DFT results

At the HSE06+D3(BJ) level, InSb3S6 (Cmc21) shows a calculated widest DOS gap near the Fermi level E_F of 2.002 eV and a calculated energy gap between occupied and unoccupied states of 2.002 eV. At the HSE06 hybrid DFT level, the neutral arsenic vacancy (site 5 of 7) in InGa5AlAs7 (R3m) (simulation box of 42 atoms) (remark: doubtful) shows a calculated widest DOS gap near the Fermi level E_F of 0.595 eV and a total spin moment m_s of the cell of 1 μB. According to r2SCAN meta-GGA, a neutral Al vacancy in InAlPAs (I212121) (32-atom cell) has a calculated widest DOS gap near the Fermi level E_F of 1.389 eV and a calculated energy gap between occupied and unoccupied states of 0.000 eV. According to HSE06 hybrid DFT, oxygen-site selenium (site 1 of 2) in Rh2O3(II)-type Fe2O3 (sublattice concentration 1/24) (remark: doubtful: the cells may be in different spin or electronic states, so their differences needn't come from the stated change) has a calculated widest DOS gap near the Fermi level E_F of 1.254 eV and a calculated energy gap between occupied and unoccupied states of 1.254 eV. As measured, undoped Fe2O3 (R-3c) has a band gap of 2.3 eV (approximate). At the RS-DDH level, S substituting for O (site 1 of 6) in La3LuO6 (Pm) (1 in 18) shows a calculated widest DOS gap near the Fermi level E_F of 5.232 eV and a calculated energy gap between occupied and unoccupied states of 5.232 eV. At the RS-DDH level, silver-site ruthenium in beta-AgAlO2 (sublattice concentration 1/8) (remark: doubtful: the moment doesn't fit the electron count, so bands are partly filled on this k-mesh) shows a calculated widest DOS gap near the Fermi level E_F of 0.621 eV, a calculated energy gap between occupied and unoccupied states of 0.000 eV, a total spin moment m_s of the cell of 3.25 μB and a maximum local spin moment of 2.440 μB. Experiment gives AgAlO2 (Pna21) an optical gap of 2.8 eV (give or take 0.1, at an unstated temperature, by diffuse reflectance, on a powder). At the HSE06+D3(BJ) level, HfTiPtS6 (P3m1) shows a calculated widest DOS gap near the Fermi level E_F of 0.620 eV and a calculated energy gap between occupied and unoccupied states of 0.620 eV. According to r2SCAN+D3(BJ), sulfur-site nitrogen (site 3 of 3) in CdZn3S3Te (Cm) (sublattice concentration 1/12) has a calculated widest DOS gap near the Fermi level E_F of 0.544 eV and a calculated energy gap between occupied and unoccupied states of 0.000 eV. At the GGA-PBEsol level, Sn substituting for Sb in Ca2ScSbO6 (P21/c) (1 in 4) shows a calculated widest DOS gap near the Fermi level E_F of 3.836 eV and a calculated energy gap between occupied and unoccupied states of 0.000 eV. According to r2SCAN+rVV10, a neutral phosphorus-on-gallium antisite (site 2 of 5) in InGa5P5As (Cm) (simulation box of 36 atoms) has a calculated widest DOS gap near the Fermi level E_F of 0.286 eV and a calculated energy gap between occupied and unoccupied states of 0.000 eV. At the HSE06 hybrid DFT level, tellurium-site antimony (4-fold site) in AuInTe2 (P21) (sublattice concentration 1/16) shows a calculated widest DOS gap near the Fermi level E_F of 0.357 eV and a calculated energy gap between occupied and unoccupied states of 0.000 eV. At the HSE06+D3(BJ) level, the neutral fluorine vacancy (6-fold site) in LaF2I (R-3m) (simulation box of 32 atoms) shows a calculated widest DOS gap near the Fermi level E_F of 2.339 eV, a calculated energy gap between occupied and unoccupied states of 1.547 eV, a total spin moment m_s of the cell of 1 μB and a maximum local spin moment of 0.076 μB. At the HSE06 hybrid DFT level, grossite CaAl4O7 shows a calculated widest DOS gap near the Fermi level E_F of 5.841 eV and a calculated energy gap between occupied and unoccupied states of 5.841 eV. According to r2SCAN+rVV10, indium-site cadmium in ordered In0.25Ga0.75P (Amm2) (sublattice concentration 1/4) has a calculated widest DOS gap near the Fermi level E_F of 1.294 eV and a calculated energy gap between occupied and unoccupied states of 0.000 eV. According to DSH, silicon-site rhenium in orthorhombic BeSiN2 (Pna21) (sublattice concentration 1/8) (remark: doubtful) has a calculated widest DOS gap near the Fermi level E_F of 2.860 eV. According to r2SCAN meta-GGA, ordered In0.75Al0.25N (Pm) has a calculated widest DOS gap near the Fermi level E_F of 0.647 eV and a calculated energy gap between occupied and unoccupied states of 0.647 eV. At the DFT-LDA level, a neutral phosphorus-on-arsenic antisite (site 4 of 5) in In4Al3P2As5 (P1) (simulation box of 28 atoms) shows a calculated widest DOS gap near the Fermi level E_F of 0.529 eV and a calculated energy gap between occupied and unoccupied states of 0.529 eV. According to GGA-PBEsol, the neutral selenium vacancy (site 2 of 3) in Sn2Se3 (Cc) (simulation box of 30 atoms) has a calculated widest DOS gap near the Fermi level E_F of 0.654 eV and a calculated energy gap between occupied and unoccupied states of 0.654 eV. According to GGA-PBEsol, Sn substituting for Ga (site 2 of 2) in Ga3BP4 (P-4m2) (1 in 12) (remark: doubtful) has a calculated widest DOS gap near the Fermi level E_F of 0.605 eV. At the PBE0 level, Ba3SrNb2O9 (P-3m1) shows a calculated widest DOS gap near the Fermi level E_F of 5.213 eV and a calculated energy gap between occupied and unoccupied states of 5.213 eV. According to GGA-PBEsol, a neutral Rb vacancy in Rb2MnF5 (P4/mmm) (32-atom cell) has a calculated widest DOS gap near the Fermi level E_F of 1.374 eV and a calculated energy gap between occupied and unoccupied states of 0.000 eV.